Simulation summary

[LC-ωPBE] SrZnO₂ (No. 166): calculated minimum direct energy gap = 9.892 eV [measured: SrZnO2 (Pnma): band gap = 3.95 eV (nanostructure, optical absorption edge)]
[mBJ] B₃NP₂ (No. 44), +1.2% uniaxial strain along [001]: calculated minimum direct energy gap = 1.998 eV
[TASK] Mg2HgZnS4 (Cm), +3% biaxial strain in the (010) plane: calculated minimum direct energy gap = 2.273 eV
[LDA] Al₃PAs₂ (No. 156), +1.6% biaxial strain in the (0001) plane: calculated minimum direct energy gap = 1.900 eV
[evGW0@r2SCAN] montroydite (HgO), -2% biaxial strain in the (001) plane: calculated minimum direct energy gap = 3.239 eV
[SCAN] tetragonal HfO₂, -3.6% biaxial strain in the (001) plane, other dimensions held: calculated minimum direct energy gap = 5.271 eV [measured: unstrained HfO2 (phase not stated): smallest direct gap = 5.9 eV]
[HSE06] RbTlSc₂Se₄ (No. 187): calculated minimum direct energy gap = 2.718 eV, shear modulus (VRH average) = 26.01 GPa, Young's modulus (Voigt–Reuss–Hill average) = 65.21 GPa, elastic stiffness c11 = 79.15 GPa, elastic stiffness c12 = 26.86 GPa, elastic stiffness c13 = 24.91 GPa
[HSE06] Ca₂CdBi₂ (No. 36): calculated minimum direct energy gap = 0.380 eV